## InAg2BS4 (I-4)
DFT (r2SCAN) results
vibrational entropy (50 K): 46.4 J/(mol K)
vibrational entropy (100 K): 102.4 J/(mol K)
vibrational entropy (200 K): 191.2 J/(mol K)
vibrational entropy (298 K): 256.8 J/(mol K)
vibrational entropy (600 K): 384.8 J/(mol K)
vibrational entropy (1000 K): 484.8 J/(mol K)

## CuGa2 intermetallic
DFT (r2SCAN) results
volume change on forming from the elements: -8.57 %
heat of formation: -22.68 kJ/mol
energy above competing phases: -6.3 kJ/mol
Young's modulus: 113 GPa
bulk modulus: 95 GPa
shear modulus: 43 GPa

## V2NiSe5 (Cmcm)
r²SCAN+rVV10 results
energy above hull: 72 meV/atom
cohesive energy: 4.23 eV/atom
states at Fermi level: 0.22 per eV per atom
unenhanced Sommerfeld coefficient: 4.24 mJ/(mol K²)
density: 5.70 g/cm³

## NiBa2O4(001) surface (I4/mmm), film thickness 19.3 Å
PBEsol+DMFT results
electronic heat capacity coefficient γ: 5.348 mJ/(mol K²)

## delta-CsPbI3 (Pnma)
r²SCAN+rVV10 results
vibrational entropy (50 K): 83.0 J/(mol K)
vibrational entropy (100 K): 157.5 J/(mol K)
vibrational entropy (200 K): 241.0 J/(mol K)
vibrational entropy (298 K): 290.0 J/(mol K)
vibrational entropy (600 K): 377.0 J/(mol K)
vibrational entropy (1000 K): 440.5 J/(mol K)
measured: standard entropy 294.8 J/(mol K) (delta (room-temperature polymorph), powder, 298.15 K, integration of relaxation calorimetry heat capacity)

## NiMnP (P21/m)
DFT (r2SCAN) results
energy above hull: 0.0 meV/atom
cohesive energy: 4.39 eV/atom
states at Fermi level: 0.38 per eV per atom
unenhanced Sommerfeld coefficient: 2.67 mJ/(mol K²)
density: 6.65 g/cm³

## Ni2CaSb2 (P4/nmm)
DFT (r2SCAN) results
energy above hull: 13 meV/atom
cohesive energy: 3.83 eV/atom
states at Fermi level: 0.55 per eV per atom
unenhanced Sommerfeld coefficient: 6.45 mJ/(mol K²)
density: 6.76 g/cm³
formation energy with spin-orbit coupling: -0.534 eV/atom

## TbAgSn (P63mc)
DFT (r2SCAN) results
remark: 4f levels left out
energy above hull: 0.0 meV/atom
states at Fermi level: 0.12 per eV per atom
unenhanced Sommerfeld coefficient: 0.87 mJ/(mol K²)
density: 8.96 g/cm³
formation energy with spin-orbit coupling: -0.677 eV/atom

## SiO2 (I41/amd)
DFT-PBEsol results
lowest optical phonon at the zone centre (negative if imaginary): 336.1 cm⁻¹
mean linear thermal expansion coefficient at 300 K: 3.504 10⁻⁶/K
mean Grüneisen parameter at 300 K: 0.893
heat capacity at constant pressure at 300 K: 43.29 J/(mol K)
entropy at 298.15 K: 28.710 J/(mol K)
measured: SiO2 (P3121): heat capacity 44.4 J/(mol K) (298.15 K, evaluated compilation); SiO2 (amorphous): linear thermal expansion coefficient 0.5 10⁻⁶/K (298 K); SiO2 (phase not stated): standard entropy 41.84 J/(mol K) (298 K); SiO2 (quartz, P3121): Grüneisen parameter 0.667

## Ti5InAl4 (P4/mmm)
DFT (r2SCAN) results
energy above hull: 6 meV/atom
cohesive energy: 4.42 eV/atom
states at Fermi level: 0.79 per eV per atom
unenhanced Sommerfeld coefficient: 18.5 mJ/(mol K²)
density: 4.61 g/cm³

## Ho2Ru3Ge5 (Ibam)
DFT (r2SCAN) results
energy above hull: 0.0 meV/atom
states at Fermi level: 0.14 per eV per atom
unenhanced Sommerfeld coefficient: 3.4 mJ/(mol K²)
density: 9.53 g/cm³

## C2H12FeN10O6 (P-1)
r²SCAN+rVV10 results
energy above hull: 223 meV/atom
cohesive energy: 4.14 eV/atom
states at Fermi level: 0.05 per eV per atom
unenhanced Sommerfeld coefficient: 4.0 mJ/(mol K²)
density: 1.96 g/cm³

## La2Rh2Ge (C2/c)
r²SCAN, harmonic results
ratio of the lowest phonon gap's upper edge to its lower (1 if there is no gap) by r2SCAN: 1.09
zero-point energy by r2SCAN: 19.0 meV per atom
vibrational entropy at 298 K by r2SCAN: 227.0 J/(mol K)

## C49 TiSi2
DFT (r2SCAN) results
isochoric heat capacity (50 K): 3.9 J/(mol K)
isochoric heat capacity (100 K): 22.8 J/(mol K)
isochoric heat capacity (200 K): 51.9 J/(mol K)
isochoric heat capacity (298 K): 63.0 J/(mol K)
isochoric heat capacity (600 K): 71.7 J/(mol K)
isochoric heat capacity (1000 K): 73.5 J/(mol K)
measured: TiSi2 (Fddd): heat capacity 65.5 J/(mol K) (298.15 K)

## ThOS (P4/nmm)
DFT (r2SCAN) results
vibrational entropy (50 K): 6.6 J/(mol K)
vibrational entropy (100 K): 23.1 J/(mol K)
vibrational entropy (200 K): 54.9 J/(mol K)
vibrational entropy (298 K): 79.5 J/(mol K)
vibrational entropy (600 K): 127.8 J/(mol K)
vibrational entropy (1000 K): 165.3 J/(mol K)
measured: standard entropy 76.34 J/(mol K) (PbFCl type, 298.15 K, integrated measured heat capacity)

## Hf6NiGe2 (P-62m)
PBEsol+DMFT results
electronic heat capacity coefficient γ: 18.954 mJ/(mol K²)

## RhLi2 (Fm-3m)
PBEsol+DMFT at 600 K with a fixed double counting results
magnetic ions' share of the states at the poorer edge of the gap by DMFT, taken as 0 if there is no gap or a wide band sets it: 0.00 %
electronic heat capacity coefficient by DMFT: 5.4 mJ/(mol K²)

## NbTe3 (P21/m)
PBEsol+DMFT results
electronic heat capacity coefficient γ: 4.004 mJ/(mol K²)

## Sn4AsTe3 (P4/mmm)
r²SCAN+rVV10 results
energy above hull: 57 meV/atom
cohesive energy: 3.23 eV/atom
states at Fermi level: 0.39 per eV per atom
unenhanced Sommerfeld coefficient: 7.36 mJ/(mol K²)
density: 6.57 g/cm³
formation energy with spin-orbit coupling: -0.169 eV/atom

## Li5TcO6 (C2/m)
DFT (r2SCAN) results
isochoric heat capacity (50 K): 13 J/(mol K)
isochoric heat capacity (100 K): 62 J/(mol K)
isochoric heat capacity (200 K): 166 J/(mol K)
isochoric heat capacity (298 K): 221 J/(mol K)
isochoric heat capacity (600 K): 276 J/(mol K)
isochoric heat capacity (1000 K): 290 J/(mol K)

## Zr3NbC4 (Cmmm)
DFT (r2SCAN) results
energy above hull: 1 meV/atom
cohesive energy: 7.67 eV/atom
states at Fermi level: 0.21 per eV per atom
unenhanced Sommerfeld coefficient: 3.92 mJ/(mol K²)
density: 6.86 g/cm³

## IrCu2K2O6 (R-3m)
r²SCAN+U results
energy above hull: 123 meV/atom
states at Fermi level: 0.36 per eV per atom
unenhanced Sommerfeld coefficient: 9.3 mJ/(mol K²)
density: 5.23 g/cm³
formation energy with spin-orbit coupling: -1.055 eV/atom

## Ir2FeMg (P4/mmm)
DFT (r2SCAN) results
energy above hull: 5 meV/atom
cohesive energy: 5.45 eV/atom
states at Fermi level: 0.27 per eV per atom
unenhanced Sommerfeld coefficient: 2.52 mJ/(mol K²)
density: 13.66 g/cm³
formation energy with spin-orbit coupling: -0.280 eV/atom

## Be4SO3 (Cm)
PET-OMAD-S (machine-learned potential) results
mean linear thermal expansion coefficient at 300 K: 9.558 10⁻⁶/K
mean Grüneisen parameter at 300 K: 1.549
heat capacity at constant pressure at 300 K: 125.28 J/(mol K)
entropy at 298.15 K: 84.56 J/(mol K)

## Bi2TlCs2 (C2/c)
r²SCAN+rVV10 results
energy above hull: 51 meV/atom
cohesive energy: 2.20 eV/atom
states at Fermi level: 0.22 per eV per atom
unenhanced Sommerfeld coefficient: 2.55 mJ/(mol K²)
density: 6.59 g/cm³
formation energy with spin-orbit coupling: -0.441 eV/atom

## La5ZnGe2 (I4/mcm)
DFT (r2SCAN) results
energy above hull: 70 meV/atom
cohesive energy: 4.20 eV/atom
states at Fermi level: 0.77 per eV per atom
unenhanced Sommerfeld coefficient: 14.56 mJ/(mol K²)
density: 6.40 g/cm³

## amorphous Al38Si31B16Mg15 oxynitride with 30% N
r²SCAN+rVV10 results
remark: a learned potential made the glass
vibrational entropy at 300 K: 1.54 k_B per atom
zero-point energy: 102 meV/atom

## Pd4Nb5P4 (I4/m)
DFT (r2SCAN) results
specific heat at 300 K: 0.299 J/(g K)
electrons part of heat capacity: 4 J/(mol K)

## HfZr4Zn (P4/mmm)
DFT (r2SCAN) results
energy above hull: 65 meV/atom
cohesive energy: 5.16 eV/atom
states at Fermi level: 1.38 per eV per atom
unenhanced Sommerfeld coefficient: 19.50 mJ/(mol K²)
density: 7.79 g/cm³
formation energy with spin-orbit coupling: -0.060 eV/atom

## Hg2Cl5 (C2/c)
r²SCAN+rVV10 results
energy above hull: 69 meV/atom
cohesive energy: 1.83 eV/atom
states at Fermi level: 0.11 per eV per atom
unenhanced Sommerfeld coefficient: 1.82 mJ/(mol K²)
density: 4.86 g/cm³
formation energy with spin-orbit coupling: -0.683 eV/atom

## PdMo2Ti3 (P4/mmm)
DFT (r2SCAN) results
energy above hull: 41 meV/atom
cohesive energy: 5.19 eV/atom
states at Fermi level: 0.96 per eV per atom
unenhanced Sommerfeld coefficient: 13.56 mJ/(mol K²)
density: 7.80 g/cm³

## YSeS (I4/mmm)
DFT (r2SCAN) results
energy above hull: 97 meV/atom
cohesive energy: 5.05 eV/atom
states at Fermi level: 0.15 per eV per atom
unenhanced Sommerfeld coefficient: 1.08 mJ/(mol K²)
density: 5.17 g/cm³